Simulation summary

Q: What does HSEsol give for K2Li2TeS (Imma) (remark: doubtful: it includes the strain energy of another functional's geometry)?
A: The mixing energy relative to KLiTe and KLiS in the P4/nmm structure is 30.02 meV atom⁻¹.

Q: What does rev-vdW-DF2 give for CsCl-type KH (Pm-3m)?
A: The magnetic moment is 0.0 μB/atom.

Q: What does PET-OMAD-S (machine-learned potential) give for Pt6ZnSn (Fm-3m)?
A: The volume is 15 Å³ per atom.

Q: What does r²SCAN+rVV10 give for Os2B3 (P63/mmc)?
A: The width of the energy window where the principal components of Re ε differ in sign is 0.00 eV, the chroma √(a*² + b*²) is 6, the CIE 1976 lightness (L*) is 68, the color coordinate a* is 1, the CIELAB yellow-blue coordinate b* is -6 and the lowest principal plasma energy is 3.73 eV.

Q: What does DFT (r2SCAN) give for Cu1 Li1 Mn2 N2 (Pm)?
A: The mass per unit volume is 5.26 g cm⁻³, the energy above the lowest-energy combination of other phases is 286 meV atom⁻¹, the cohesion energy is 3.81 eV per atom and the electronic density of states at the Fermi level N(EF) is 0.16 per eV per atom.

Q: What does DFT (r2SCAN) give for Bi1 O6 P1 Zn2 (Pnma)?
A: The mass per unit volume is 6.31 g cm⁻³, the energy above the lowest-energy combination of other phases is 11 meV atom⁻¹ and the cohesion energy is 4.46 eV per atom.

Q: What does DFT (r2SCAN) give for GaAl2P2As (I-4m2)?
A: The volume is 21 Å³ per atom.

Q: What does r²SCAN, from the optical spectrum give for Ca1 Ga1 Zn1 (P-6m2)?
A: The free-carrier plasma energy is 5.60 eV.

Task: estimate the r²SCAN+rVV10 result for Al1 Ba1 Si1 (P-6m2).
Answer: mass per unit volume 3.86 g cm⁻³, energy above the lowest-energy combination of other phases -35 meV atom⁻¹, cohesion energy 4.08 eV per atom and electronic density of states at the Fermi level N(EF) 0.46 per eV per atom

Task: estimate the DFT (r2SCAN) result for Be3 Ni1 Ru2 (P6_3/mmc).
Answer: computed Eg 0.0 eV

Q: What does DFT (r2SCAN) give for Ga1 Hg1 O2 (P6_3/mmc) (remark: doubtful: it includes the strain energy of another functional's geometry)?
A: The formation energy from the elements is -1.3 eV per atom.

Q: What does r²SCAN+U give for Ba2ScWO6 (R-3m)?
A: The mass per unit volume is 7.22 g cm⁻³ and the energy above the lowest-energy combination of other phases is 14 meV atom⁻¹.

Task: estimate the r²SCAN+rVV10 result for As2 Ba1 O6 (P-31m).
Answer: volume 13 Å³ per atom

Q: What does DFT (r2SCAN) give for anti-NiAs-type niobium nitride?
A: The average DOS within approximately ±0.2 eV of the Fermi level is 0.174 states/eV per atom, the average Fermi velocity is 4.572 10⁵ m/s, the Drude ħω_p (rms average over x, y and z) is 3.089 eV, the in-plane Drude plasma frequency is 2.893 eV, the ωp ∥ c is 3.447 eV and the ρ × λ (directional average) is 25.21 10⁻¹⁶ Ω m².
Measurements on NbN (Fm-3m) find a plasma energy of 10.6 eV (film, ellipsometry) and a plasma energy of 9.15 eV (film, Drude-Lorentz fit to a published dielectric function).

Q: What does r²SCAN+rVV10 give for MgSiH2F8 (P-1) (orbitals: F H Mg Si)?
A: The exfoliation energy is 12.3 meV Å⁻², the relative F-s weight at the valence band edge of the isolated layer is 0.0 %, the F p-orbital character of the VBM in the freestanding monolayer is 100 %, the relative H-s weight at the valence band edge of the isolated layer is 0.0 %, the relative Mg-s weight at the valence band edge of the isolated layer is 0.0 % and the relative Si-s weight at the valence band edge of the isolated layer is 0.0 %.

Task: estimate the DFT-PBE result for LiGaSe2 (Pna21).
Answer: volume 24 Å³ per atom
Measurements on it find a volume of 22.98 Å³/atom (diffraction).